r²SCAN shifted to the HSE06 gap run on K4CdNp3O12 (Im-3m) finished: direct absorption onset at α = 10 μm⁻¹ = 4.48 eV, absorption coefficient at 589 nm from direct transitions = 0.00 per μm, ideal solar cell efficiency η (thickness L = 0.5 μm, direct absorption) = 0.0 %
r2SCAN run on Sr4AuIn (C2/c) finished: ρλ product along the least favorable axis = 37.1 ×10⁻¹⁶ Ω m²
r²SCAN with HSE06 band edges run on VH2 on InGaP2(001) (remark: this method failed its lab check) finished: n-type SBH = 0.68 eV, p-type SBH = 1.05 eV
r2SCAN run on Mn3MoN4 (C2/m) finished: largest local moment = 3.95 Bohr magnetons, magnetization = 0.00 T, abs(P(E_F)) = 0.00 %, energy of the lowest non-ferromagnetic order relative to the ferromagnetic state = -139 meV per magnetic atom
r2SCAN run on CaAcSnN3 (Pmmn) finished: energy separation ΔE to the next valence band = 0.04 eV
HSE06 + SOC run on Sc2Pt3Si2 (Pbam), CB electrons finished: Seebeck coefficient at 600 K and a carrier concentration of 1e+18 cm⁻³ = 22 μV/K, Seebeck coefficient at 600 K and a carrier concentration of 1e+19 cm⁻³ = 22 μV/K, Seebeck coefficient at 600 K and a carrier concentration of 1e+20 cm⁻³ = 20 μV/K, Seebeck coefficient at 600 K and a carrier concentration of 1e+21 cm⁻³ = -11 μV/K
r2SCAN run on MgPt6Sn (P4/mmm) finished: volume-normalised absorption cross-section of a small spherical particle in water over 400–700 nm = 11 μm²/μm³, volume-normalised absorption cross-section of a small spherical particle in water over 700–1350 nm = 3.8 μm²/μm³
HSE06 run on NaTlHgS2 (C2/m) finished: calculated bandgap = 1.6 eV
r²SCAN+D3(BJ)-ATM run on cotunnite-type calcium fluoride, Sc atom occupying a Ca lattice site, site fraction 1/8 finished: net spin magnetic moment per cell = 1 Bohr magnetons, largest atomic spin magnetic moment = 0.632 Bohr magnetons
HSE06, with r²SCAN's spin-orbit correction run on Cu4In3AlSe8 (P1) finished: calculated cell absorber E_g = 1.05 eV [expt.: CuIn0.75Al0.25Se2 (alloy, I-42d): band gap = 1.25 eV (film, long-wavelength edge of solar-cell quantum efficiency)]
HSE06 run on 2H delafossite silver aluminate, Cl atom occupying an O lattice site (remark: further charges may be stable) finished: (+/0) CTL above the VBM = 2.77 eV, donor ionization energy (+/0) = 0.07 eV
r²SCAN+rVV10 with HSE06 band edges run on 3R-molybdenum sulfide selenide, Cr atom occupying a Mo lattice site, defect formation energy minimized over growth conditions finished: defect formation enthalpy with the Fermi energy at midgap = 0.93 eV
r²SCAN+rVV10 with HSE06 band edges run on ordered Hf0.75Zr0.25S2 (R-3m), Cl atom occupying a S lattice site, 6c (0, 0, 0.25) finished: (+/0) CTL above the VBM = 1.68 eV, donor ionization energy (+/0) = 0.02 eV
r²SCAN+rVV10 shifted to the HSE06 gap run on C17H18O2 (P21) finished: refractive index extrapolated to infinite wavelength = 1.68, high-frequency relative permittivity = 2.83, refractive index at 589 nm = 1.71, optical anisotropy Δn in the long-wavelength limit = 0.151, birefringence (λ = 589 nm) = 0.169, Abbe number V_d = 33
r2SCAN run on CaLaMg (P4/nmm) finished: ΔH_f = -0.1 eV atom⁻¹
r²SCAN + SOC run on Na2PdF4 (P21/c) finished: conductivity-to-relaxation-time ratio (undoped, most conductive direction, 900 K) = 0.0019 ×10¹⁸ per Ω m s, σ/τ (no doping, second principal direction, T = 900 K) = 0.00018 ×10¹⁸ per Ω m s, σ_3/τ (undoped, 900 K) = 3.5e-05 ×10¹⁸ per Ω m s
r2SCAN run on γ-sodium ferrite finished: Néel temperature = 922 K, mean-field ordering temperature = 1450 K, paramagnetic Curie–Weiss temperature = -1390 K, total magnon bandwidth W_mag = 164 meV, maximum magnon velocity = 49 km s⁻¹ [expt.: NaFeO2 (β, orthorhombic, Pna21): Néel temperature = 723 K]
r²SCAN+rVV10 run on Co2Si(001) deposited on Rb2PtS2(001) (remark: this method failed a lab check: work of separation) finished: work per unit area to separate the interface into two free surfaces = 0.591 J/m2
r2SCAN run on Ca4CuAg3 (Pmm2) finished: average Ca Bader charge = 1.34 e, average Cu Bader charge = -1.23 e, average Ag Bader charge = -1.38 e
HSE06 run on alpha-quartz silica, P–F defect pair (P_Si–F_O) finished: total magnetization for charge state q = 0 = 0 Bohr magnetons
r2SCAN run on Pd5Pt4 (I4/mmm) finished: average Bader volume of Pd = 14.5 Å^3, average Bader volume of Pt = 16.1 Å^3
r²SCAN+rVV10 run on NaSbTe2 (R-3m) finished: average Na Bader charge = 0.84 e, average Sb Bader charge = 0.73 e, average Te Bader charge = -0.78 e
r²SCAN+rVV10 run on CuCdAlTe3 (Cm) finished: ΔH_f = -0.4 eV atom⁻¹
r²SCAN+rVV10 with HSE06 band edges run on ordered Hg0.25Cd0.75Te (P-4m2), Cd vacancy, crystallographic site 2f, (x, y, z) = (0.5, 0.5, 0.25) finished: (2+/0) CTL above the VBM = 0.16 eV, (2+/0) CTL below the CBM = 0.95 eV, acceptor ionization energy (0/-) = 0.32 eV, (0/-) CTL below the CBM = 0.80 eV, (-/2-) CTL above the VBM = 0.34 eV, (-/2-) CTL below the CBM = 0.77 eV
r2SCAN run on BaPt2SnSb (P21/m) finished: interband contribution to ε_2 at 0.5 eV = 41, interband contribution to ε_2 at 0.75 eV = 38, interband contribution to ε_2 at 1 eV = 34, interband contribution to ε_2 at 1.25 eV = 29, interband contribution to ε_2 at 1.5 eV = 25, interband contribution to ε_2 at 2 eV = 13
r²SCAN + SOC run on WMoO6 (Amm2), holes finished: Seebeck coefficient at 600 K and a carrier concentration of 1e+18 cm⁻³ = 789 μV/K, Seebeck coefficient at 600 K and a carrier concentration of 1e+19 cm⁻³ = 590 μV/K, Seebeck coefficient at 600 K and a carrier concentration of 1e+20 cm⁻³ = 392 μV/K, Seebeck coefficient at 600 K and a carrier concentration of 1e+21 cm⁻³ = 195 μV/K
PBEsol run on ordered InAs0.2Sb0.8 (R3m) finished: lowest zone-center optical phonon frequency (negative if imaginary) = 24.93 cm-1
r2SCAN run on NiPdZn5 (P4/mmm) finished: elastic shear modulus = 25.1 GPa, Young's modulus of elasticity = 70.5 GPa, Poisson's ratio = 0.40, crystallographic density D_x = 8.21 g/cc, bulk modulus −V(∂P/∂V) = 120 GPa, A^U = 4.6
r2SCAN run on Sr8ZnGa2 (C2/m) (remark: metallic, and in good metals electrons carry most of the heat) finished: bulk/shear modulus ratio = 1.66, longitudinal sound velocity v_L = 3.02 km s⁻¹, shear-wave speed c_s = 1.75 km s⁻¹, mean sound speed = 1.94 km s⁻¹, Debye characteristic temperature = 170 K, theoretical minimum κ_L = 0.32 W m⁻¹ K⁻¹
r2SCAN run on YNiRh2Si2 (Imma) finished: ΔH_f = -1.0 eV atom⁻¹
r2SCAN run on ZrVAl (Amm2) finished: average Bader volume of Zr = 16.9 Å^3, average Bader volume of V = 17.0 Å^3, average Bader volume of Al = 19.0 Å^3
r²SCAN+rVV10 run on TaWSeS3 (Pm) finished: elastic shear modulus = 36.5 GPa, Young's modulus of elasticity = 89.9 GPa, Poisson's ratio = 0.23, crystallographic density D_x = 7.70 g/cc, bulk modulus −V(∂P/∂V) = 40.4 GPa, A^U = 6.0